First-principles data

crystal & symmetry & system & lab value & method & bulk modulus [GPa] \\
\hline
BaCaSn2O6 & Fm-3m & - & - & r²SCAN+D3(BJ) & 173 \\
Na$_2$HgS$_2$ & C2/m & - & - & r²SCAN & 17 \\
In$_2$GaN$_3$ & P$\bar{3}$m1 & - & - & GGA-PBEsol & 193 \\
ScAgSn & F$\bar{4}$3m & - & - & GGA-PBEsol & 87 \\
Cu & Fm-3m & - & bulk modulus = 137 GPa & PET-OMAD-S (machine-learned potential) & 152 \\
HfNbC$_2$ & P4/mmm & 1/1 SL & - & rev-vdW-DF2 & 275 \\
GaAl$_2$AsSb$_2$ & I$\bar{4}$m2 & - & - & PET-OMAD-S+D3(BJ) (machine-learned potential) & 60 \\
Na$_3$LaS$_3$ & I4$_1$32 & - & - & r²SCAN & 22 \\
HfWVC$_2$ & R3m & - & - & GGA-PBEsol & 254 \\
ReS6Ta3 & P63/mcm, #193 & - & - & r²SCAN & 136 \\
Li3NO4 & Pmn21 & - & - & r²SCAN & 81 \\
ScInAlN3 & P3m1 & - & - & GGA-PBEsol & 213 \\
α-Tl & - & - & bulk modulus = 35.9 GPa (hcp) & GGA-PBEsol & 36 \\
CsGa27Ge25Te26 & R3 & - & - & r²SCAN+rVV10 & 15 \\
TiW$_2$Al & P4/mmm & - & - & GGA-PBEsol & 192 \\
K$_6$Mg$_5$(CO$_3$)$_8$ & R$\bar{3}$m & - & - & r²SCAN+rVV10 & 78 \\
LiMgAlF6 & P42nm & - & - & r²SCAN & 90 \\
HgZnSeTe & R3m & - & - & GGA-PBEsol & 48 \\
HfTaNb$_2$N$_4$ & P4mm & - & - & PET-OMat-S (machine-learned potential) & 287 \\
TaNbMo$_2$ & Fm$\bar{3}$m & fixed TaWMo$_2$ cell & - & GGA-PBEsol & 267 \\
KSbO3 & R-3 & - & - & PET-OMAD-S (machine-learned potential) & 68 \\
LiF & - & - & bulk modulus = 67.1 GPa (NaCl structure, 298 K, adiabatic) & GGA-PBEsol & 73 \\
LaAl$_2$As$_2$ & P$\bar{3}$m1 & - & - & GGA-PBEsol & 67 \\
BeWO$_4$ & F$\bar{4}$3m & - & - & GGA-PBEsol & 88 \\